For titanium (Ti), the first ionization potential is 6.83 eV. What is the first ionization potential of thorium (Th)? It is 6.31 eV. What is the first ionization potential of Bk? It is 6.20 eV. The element helium (He) has a first ionization potential of 24.59 eV. Cf has a first ionization potential of 6.28 eV. The element scandium (Sc) has a first ionization potential of 6.56 eV.